| formula | symmetry | system | method | volume per atom [Å³/atom] | lab value |
|---|---|---|---|---|---|
| Ga6Fe6Ca | Immm, no. 71 | - | r2SCAN meta-GGA | 14.4 | - |
| Ta4Fe2NiPdSn4 | I-4 | - | r2SCAN+rVV10 | 17.9 | - |
| Zn2Cd4Se5Te | P3m1, no. 156 | at 1 gigapascals | PET-OMat-S (machine-learned potential) | 28.2 | - |
| Sc2ZnIn | P4/mmm | - | r2SCAN meta-GGA | 20.3 | - |
| Cs2SCl4Br2 | I4/mmm, no. 139 | - | r2SCAN+D3(BJ)+SOC | 30.7 | - |
| ordered Cd0.5Hg0.5O | P63/mmc, no. 194 | - | GGA-PBEsol | 16.2 | Cd0.5Hg0.5O (C2/m): volume 15.04 Å³/atom (diffraction) |
| VMgF6 | P-1, no. 2 | - | r2SCAN+U | 12.5 | - |
| Al2KGeAs | P-3m1, no. 164 | - | r2SCAN+rVV10 | 24.1 | - |
| Ga5RuHf | P4/mmm, no. 123 | - | GGA-PBEsol | 16.5 | - |
| Hf4C2AsS | P-6m2, no. 187 | -0.5% [0001] uniaxial strain | PET-OMat-S (machine-learned potential) | 15.4 | - |
| PbNaFrF6 | P312, no. 149 | - | r2SCAN meta-GGA | 22.1 | - |
| ordered Ba0.5Sr0.5CaSi | Pmn21, no. 31 | - | r2SCAN meta-GGA | 31.7 | - |
| FeRuHfGe | F-43m, no. 216 | - | r2SCAN meta-GGA | 14.1 | - |
| delafossite CoCuO2 | R-3m, no. 166 | - | r2SCAN meta-GGA | 9.8 | volume 10.05 Å³/atom (diffraction) |
| V2WBr12 | C2/m | - | r2SCAN+U+rVV10 | 28.5 | - |
| Ta2Ru3 | Fmmm | - | PET-OMat-S (machine-learned potential) | 15.9 | - |
| zinc-blende InSb | F-43m | - | SCAN | 34.8 | volume 34.12 Å³/atom (diffraction) |
| Ru5CoV6 | Immm, no. 71 | - | r2SCAN meta-GGA | 13.2 | - |
| ordered PtS0.6SeTe0.4 | P3m1, no. 156 | at 6 gigapascals | HSE06+D3(BJ) | 17.8 | - |
| Be5MgS2Te4 | P3m1, no. 156 | +3% [0001] uniaxial strain | r2SCAN+SOC | 21.8 | - |
| Y7SbSe5 | Cmcm | - | r2SCAN+rVV10 | 25.1 | - |
| Nb2SrKO6 | P4/mmm, no. 123 | - | GGA-PBEsol | 12.8 | - |
| RuSnCrO6 | P42nm, no. 102 | - | r2SCAN+U | 10.9 | - |
| FeMn5 | C2/m, no. 12 | - | r2SCAN meta-GGA | 13.4 | - |
| ordered Mg0.5Hg0.5Se | I-42d, no. 122 | - | AM05 | 27.7 | - |
| Mg2BeBN3 | P63/mmc | - | r2SCAN meta-GGA | 10.8 | - |
| YSrO | C2/m, no. 12 | - | r2SCAN meta-GGA | 33.0 | - |
| Sn2PbTe3 | P6322 | - | r2SCAN-L | 34.0 | - |
| In2S2Se | Imm2, no. 44 | - | r2SCAN meta-GGA | 27.8 | - |
| NpLi2NaCl6 | R3, no. 146 | - | r2SCAN meta-GGA | 23.8 | - |
| Ti3O3N2 | Cmcm, no. 63 | - | r2SCAN meta-GGA | 11.4 | - |
| Ga5CoZr | P4/mmm, no. 123 | - | GGA-PBEsol | 15.6 | - |